Simulation summary

Task: estimate the rev-vdW-DF2 result for a neutral gallium antisite on the antimony site (Ga_Sb) (site 3 of 3) in ordered GaP₀.₃₇₅As₀.₂₅Sb₀.₃₇₅ [P3m1, no. 156] (48-atom cell, from the pure elements) (remark: doubtful: it includes the strain energy of another functional's geometry).
Answer: E_form 0.2 eV

Task: estimate the r2SCAN with spin–orbit coupling result for Sr₂LiGe₃ [Fmmm, no. 69] (remark: The undoped crystal's own electrons and holes change the coefficient by 10 μV/K or more up to 10²⁰ per cm³ at 300 K, up to 10²¹ at 600 K and up to 10²¹ at 900 K, and the second set's often at heavier doping and lower temperature too. Those values, of which some even have their sign reversed, hang on the overlap, and on giving electrons and holes the same relaxation time. r2SCAN can close a real gap. HSE06 gives these bands no gap).
Answer: conductivity-to-relaxation-time ratio (undoped, c direction, 300 K) 26 ×10¹⁸ per Ω m s, conductivity-to-relaxation-time ratio (undoped, c direction, 600 K) 26 ×10¹⁸ per Ω m s and conductivity-to-relaxation-time ratio (undoped, c direction, 900 K) 27 ×10¹⁸ per Ω m s

Q: What does DFT (r2SCAN) give for Pd15Sn4Sb [P4/mmm]?
A: The cell volume per atom is 16 Å^3/atom.

Task: estimate the r2SCAN with HSE06 band edges result for interstitial Al in chalcopyrite GaAlAs2 [I-42d] (in the growth that favours it most) (remark: further charges may be stable).
Answer: ΔE_f(q = +3) with the Fermi energy at the VBM 1.14 eV and ΔE_f(q = +2) with the Fermi energy at the VBM 1.71 eV

Task: estimate the DFT-PBEsol result for the (311) surface of AuIn2 [Fm-3m] (7.9 Å film).
Answer: work function 4.3 eV

Task: estimate the DFT (r2SCAN) result for YbAsS [Pnma, no. 62].
Answer: total magnetic moment per atom 0.0 Bohr magnetons per atom

Q: What does r2SCAN+rVV10 with HSE06 band edges give for a substitutional nitrogen impurity at the oxygen site (N_O) in AgK₅O₂S [P4/mmm, no. 123]?
A: The (+/0) level relative to the valence band maximum is 0.86 eV, the (+/0) level's depth below the conduction band minimum is 2.07 eV, the (0/-) level relative to the valence band maximum is 2.32 eV and the (0/-) level's depth below the conduction band minimum is 0.62 eV.

Q: What does hybrid DFT (HSE06) give for Co2PdRhO6 [R3]?
A: The size of the largest magnetic moment inside any cobalt atomic sphere is 2.57 μ_B.

Q: What does r2SCAN+rVV10 give for In₂HgI₈ [C2/m, no. 12]?
A: The E_hull is 40 meV atom⁻¹, the cohesive energy E_c is 2.10 eV per atom, the density is 5.22 g/cc and the heat of formation with spin-orbit effects included is -0.489 eV per atom.

Q: What does DFT (r2SCAN) give for V₅Si₃N [P6₃/mcm, no. 193]?
A: The bulk modulus is 216 GPa.

Task: estimate the DFT (r2SCAN) result for Sc3PdPt2Ga3 [P-62m].
Answer: E_form -1.1 eV per atom

Q: What does r2SCAN with HSE06 band edges give for a missing oxygen atom (v_O) in ZrSr₂O₄ [Pbam, no. 55] (site 4g at 0.21 0.05 0) (remark: further charges may be stable)?
A: The (2+/+) level relative to the valence band maximum is 3.15 eV, the (2+/+) level's depth below the conduction band minimum is 1.96 eV, the (+/0) level relative to the valence band maximum is 4.14 eV and the (+/0) level's depth below the conduction band minimum is 0.97 eV.

Task: estimate the DD-RSH-CAM result for a missing oxygen atom (v_O) in TeSeO₄ [Cc, no. 9] (site 4a at 0.5 0.25 0.82).
Answer: (-/2-) level relative to the valence band maximum 4.26 eV and (-/2-) level's depth below the conduction band minimum 0.98 eV

Q: What does DFT (r2SCAN) give for Sn₄AlNi₁₅ [P4/mmm, no. 123]?
A: The total spin magnetic moment with spin-orbit coupling is 1.48 μB per formula unit.

Q: What does r2SCAN with HSE06 band edges give for interstitial selenium (Seᵢ) in AgTmSe₂ [P2₁2₁2₁, no. 19]?
A: The ZPL position for hole capture by a center of charge -2 is 1.11 eV, the lattice reorganization energy λ (h⁺ capture, initial q = -2) is 0.64 eV, the ⟨ħω⟩ (h⁺ capture, initial q = -2) is 11 meV, the lower-bound Huang-Rhys factor for capture of a hole by the defect with charge -2 is 59.4, the classical barrier ΔE_b for non-radiative hole capture in the -2 charge state is 0.09 eV and the emission peak energy for radiative hole capture in charge state -2 is 0.47 eV.

Q: What does r2SCAN+rVV10 give for TaSbSe₄ [C2/m, no. 12]?
A: The stiffness coefficient c46 is -14.0 GPa.

Q: What does optB88-vdW give for half-Heusler HfPtGe [F-43m] (+3.6% uniaxial strain along [001], other dimensions held)?
A: The lowest optical-branch frequency at the BZ center (negative for an imaginary mode) is 153.9 1/cm.

Task: estimate the DFT (r2SCAN) result for ordered BeSnP₁.₅Sb₀.₅ [C2, no. 5].
Answer: lowest optical-branch frequency at the BZ center (negative for an imaginary mode) 89.53 1/cm

Task: estimate the DFT (r2SCAN) result for the (011̄3) Cu₃NaSb₂ surface [P3̄m1, no. 164].
Answer: work function 4.2 eV

Task: estimate the rMS-RPBEl result for AuScTe₂ [R3m, no. 160] (remark: doubtful: so small a gap may close between the k-points).
Answer: calculated energy band gap 0.0 eV

Task: estimate the hybrid DFT (HSE06) result for Ta on Mo's site next to a vacancy of S in 2H-MoS2 [P63/mmc] (remark: at or just beyond a band edge in HSE06).
Answer: (0/-) level relative to the valence band maximum -0.01 eV and (0/-) level's depth below the conduction band minimum 1.44 eV

Task: estimate the HSE06 with spin–orbit coupling result for ordered Bi₂Te₁.₅Se₁.₅ [R3m, no. 160].
Answer: σ/τ (undoped, 300 K) 0.076 ×10¹⁸ per Ω m s, σ/τ (undoped, 600 K) 0.80 ×10¹⁸ per Ω m s and σ/τ (undoped, 900 K) 2.1 ×10¹⁸ per Ω m s

Task: estimate the r2SCAN+U result for CrCa₂SbO₆ [P2₁/c, no. 14].
Answer: total magnetic moment per atom 0.3 Bohr magnetons per atom
Experimentally, it has a saturation moment per atom of 0.236 μB (powder, 5 K, magnetometry).

Task: estimate the PBE0 result for C on B's site next to S on N's site in BN [F-43m] (remark: C_B–S_N(0) can rearrange into a lower defect; C_B–S_N(-2) can rearrange into a lower defect; C_B–S_N(-2) has rearranged away from the named sites; C_B–S_N can rearrange into a lower defect).
Answer: (0/2-) level relative to the valence band maximum 6.01 eV

Q: What does r2SCAN with spin–orbit coupling give for holes in Rb₂TeSe₄ [C2/m, no. 12] (remark: The undoped crystal's own electrons and holes change the coefficient by 10 μV/K or more up to 10¹⁸ per cm³ at 900 K, and the second set's often at heavier doping and lower temperature too. Those values hang on the gap, and on giving electrons and holes the same relaxation time. r2SCAN usually makes a gap too narrow. HSE06 gives these bands a gap of 1.62 eV)?
A: The peak τ-scaled power factor σS²/τ at 300 K is 20 ×10¹⁰ W/(m K² s), the peak τ-scaled power factor σS²/τ at 600 K is 37 ×10¹⁰ W/(m K² s) and the peak τ-scaled power factor σS²/τ at 900 K is 43 ×10¹⁰ W/(m K² s).

Q: What does r2SCAN+U give for VIn₂ScO₆ [R3, no. 146]?
A: The E_hull is 54 meV atom⁻¹ and the density is 5.93 g/cc.

Q: What does hybrid DFT (HSE06) give for Ag3P [Pm-3m]?
A: The density is 5.282 g/cc, the ⟨d_NN⟩ is 2.406 angstrom, the lattice parameter a is 4.813 angstrom and the ⟨d⟩ from the Ag site to its 2 NNs is 2.406 angstrom.

Task: estimate the DFT (r2SCAN) result for PdMnTe [R3m, no. 160] (remark: doubtful: it includes the strain energy of another functional's geometry).
Answer: E_form -0.4 eV per atom

Q: What does DFT (r2SCAN) give for Y5Rh2Ge [I4/mcm]?
A: The resistivity–mean free path product along the worst axis is 25.5 ×10⁻¹⁶ Ω m².

Q: What does r2SCAN with HSE06 band edges give for a substitutional tin impurity at the bismuth site (Sn_Bi) in monazite-type BiPO₄ [P2₁/c, no. 14] (in the growth that favours it most)?
A: The defect formation energy E^f for a mid-gap Fermi level is 1.14 eV.

Task: estimate the DFT (r2SCAN) result for Ga₂AuRh₄Cr [P4/mmm, no. 123].
Answer: main component V_zz of the EFG tensor at Cr -1.23 ×10²¹ V/m², EFG asymmetry parameter η at the Cr site 0.00, absolute value of the nuclear quadrupole coupling constant of chromium 4.46 MHz, highest NQR transition frequency for Cr 2.23 MHz, main component V_zz of the EFG tensor at Rh -5.44 ×10²¹ V/m² and EFG asymmetry parameter η at the Rh site 0.18

Task: estimate the r2SCAN+rVV10 result for Hg₃Te₂S [Cmc2₁, no. 36].
Answer: nearest-neighbour bond length d(Hg–S) 2.55 angstrom and nearest-neighbour bond length d(Hg–Te) 2.82 angstrom